DFT-r2SCAN predicts that strontium sulfate (space group P6$_{4}$22) has an upper limit of the phonon spectrum of 1216 cm^-1, a highest long-wavelength LO phonon frequency ω$_{LO}$ of 1216 cm^-1, a mean vibrational frequency of 472 cm^-1, a θ$_{D}$ (from mean phonon frequency) of 905 K, a largest gap in the phonon spectrum of 337 cm^-1 and a zero-point energy of 87.7 meV/atom.
r²SCAN+rVV10 gives Fr$_{2}$AmBr$_{4}$ (space group I4/mmm) a zz component of the Fr electric-field-gradient tensor in its principal axis system of -5.80 ×10²¹ V/m² and a η of the EFG at Fr of 0.00.
DFT-r2SCAN predicts that YScAl2 (space group P4/mmm) has a closest Sc–Al contact distance of 3.03 angstrom and a closest Y–Al contact distance of 3.03 angstrom.
DFT-HSE06 gives CaRuF$_{6}$ (space group C2/m) a calculated bandgap energy of 2.63 eV.
DFT-r2SCAN predicts that MnNiPdGa (space group F-43m) has an average volume per atom of 13.4 A^3/atom.
r²SCAN+rVV10 with HSE06 band edges gives F on Se's site in AgBiP2Se6 (space group R-3) (site 18f at 0.0 0.37 0.63, in the growth that favours it most) an E$_{f}$(q = +1, E$_{F}$ = E$_{VBM}$) of 0.24 eV and an E$_{f}$(q = -1, E$_{F}$ = E$_{VBM}$) of 1.98 eV.
DFT-r2SCAN gives Co2RhSe6 (space group C2/m) a zz component of the Co electric-field-gradient tensor in its principal axis system of 1.99 ×10²¹ V/m², a η of the EFG at Co of 0.79, a Co quadrupolar coupling constant C$_{Q}$ (absolute value) of 20.2 MHz, a position of the highest-frequency peak in the cobalt NQR spectrum of 4.05 MHz, a zz component of the Rh electric-field-gradient tensor in its principal axis system of 3.83 ×10²¹ V/m² and a η of the EFG at Rh of 0.02.
Measurements on Li2CO3 (C2/c) find a bulk modulus of 31.5 GPa (powder, high-pressure neutron diffraction). DFT-r2SCAN predicts that zabuyelite (lithium carbonate) has a bulk modulus K of 60 GPa.